Values from experiment

In the laboratory, Mg(OH)2 (brucite, P-3m1, Z = 1) shows a unit cell volume of 40.17 Å³. In the laboratory, Mo2P2O11 (Pnma, 60 atoms per cell, diffraction) shows a unit cell volume of 827.6 Å³. According to lab measurements, SnO2 (P42/mnm, 6 atoms per cell, diffraction) has a unit cell volume of 71.81 Å³. In the laboratory, CoCO3 (G0_1 type, R-3c, hexagonal axes, Z = 6) shows a unit cell volume of 283.6 Å³. According to lab measurements, Mn2VAl (L2_1, Fm-3m, 16 atoms per cell) has a unit cell volume of 208.7 Å³. In the laboratory, AlFe3 (cF16, Fm-3m, 16 atoms per cell) shows a unit cell volume of 194.1 Å³. According to lab measurements, Hf (β, bcc, Im-3m, 2 atoms per cell, above 1995 C) has a unit cell volume of 47.05 Å³. According to lab measurements, DyBi2BrO4 (P4/mmm, Z = 1, diffraction) has a unit cell volume of 137.4 Å³.